Calculated properties

Crystal	Space group	Case	Functional	Theoretical bandgap [eV]	measured
Pb4Y3BiO14	R-3m	-	HSE06 hybrid DFT	2.5	-
BiGaTeO6	P-31c	-	HSE06 hybrid DFT	3.5	BiGaTeO6 (P312): band gap = 3.49 eV (298 K, UV-vis diffuse reflectance)
HfTiSnO6	P312	-	LDA+U	2.2	-
C4H4N4Cl2	P21/c	-	HSE06 hybrid DFT	2.9	-
VOF2 (vanadium(IV) oxyfluoride)	P1	-	r2SCAN+U	1.6	-
BaYPdS3	Cmcm	-	HSE06 hybrid DFT	0.0	-
Pb2Al2O5	Immm	-	evGW0@r2SCAN	3.9	-
LiAgPbF6	P312	-	DD-r2SCANH+SOC	4.5	-
Ta2AuAl	I4/mmm	-	GW (G0W0 from PBEsol)	0.0	-
δ′-dititanium nitride	I41/amd	ε_biax = -3% in the (100) plane, all other strains zero	r2SCAN meta-GGA	0.0	-
AlSr2NbO6	I4/mmm	P4/mmm configuration, 100% heteroatomic pairs	r2SCAN+rVV10	3.5	-
Na2CrSnBr6	P1	-	r2SCAN+U+rVV10	1.0	-
Ca2ScSbO6	P21/m	-	HSE06 hybrid DFT	4.7	-
AlTaO4	Cmmm	on the lattice of GaTaO4	PBEsol0	4.1	-
Cu3ScS3	R-3	-	HSE06 hybrid DFT	1.9	Cu3ScS3 (trigonal, P-3): band gap = 1.86 eV (thermal gap from conductivity)
C2H6Br5SeTa	Cmc21	under an applied pressure of 2 GPa	r2SCAN+rVV10+SOC	2.0	-
alpha-lithium metaaluminate	R-3m	-	HSE06 hybrid DFT	8.4	-
Ti3V2WRh3Ga3	Imm2	-	HSE06 hybrid DFT	0.0	-
Rb2SeCl4IBr	I4mm	ε_biax = +2.4% in the (110) plane	r2SCANh	2.5	-
Zr2ON2	P1	-	r2SCAN meta-GGA	1.5	-
Ca2Ru2O7	Fd-3m	-	HSE06 hybrid DFT	0.8	-
K2B2OS4	Pbcn	-	HSE06 hybrid DFT	4.0	-
Sr2Tc2Ge2N	C2/m	-	r2SCAN meta-GGA	0.0	-
anglesite (PbSO4)	Pnma	-	DD-r2SCANH with spin-orbit coupling	6.4	-